Simulation summary

* AgAcPH (No. 129), +3.6% shear strain between [100] and [001]: DFT (r2SCAN) lowest zone-centre optic mode frequency (negative when imaginary) 61.62 cm^-1
* CaY₂Bi₂ (No. 127): r2SCAN+rVV10 formation enthalpy -0.92 eV per atom
* Fe-langasite Sr₃Fe₃Si₂SbO₁₄, spins up-up-down: hybrid DFT (HSE06) highest spin moment of any atom 3.846 Bohr magnetons, energy referenced to the calculation started from parallel spins -12.70 meV per Fe atom; vs experimental value: Sr3Fe3Si2SbO14 (P321): ordered moment = 4.31 μB (for Fe, 1.8 K, neutron powder diffraction)
* Hf₄Si₂GeZn (No. 187): hybrid DFT (HSE06) computed bandgap energy 0.00 eV
* K₂P₃ (No. 70), P 2p XPS peak, reference: CoP, in space group 62: DFT (r2SCAN) VBM-referenced binding energy (BE) 128.81 eV, XPS chemical shift -0.69 eV, core-level shift excluding final-state screening -1.51 eV, screening contribution to the core-level shift 0.81 eV
* ThCr2Si2-type TlCo₂Se₂: r2SCAN shifted to the HSE06 gap computed absorption onset energy minus bandgap 0.24 eV, direct absorption edge (α = 10 μm⁻¹) 1.47 eV, absorption coefficient at 589 nm from direct transitions 47 per μm, limiting efficiency of a 0.5-micrometre-thick solar cell based on the direct absorption spectrum 24.3 %
* BaCu₂(AsO₄)₂ (No. 14): DFT (r2SCAN) heat capacity per unit mass at constant volume and 298 K 0.450 J/(g K)
* SiC (No. 187), at 3 GPa: r2SCAN0 computed E_g^dir 3.531 eV; vs experimental value: SiC (3C, F-43m) at ambient pressure: smallest direct gap = 6.0 eV (298 K)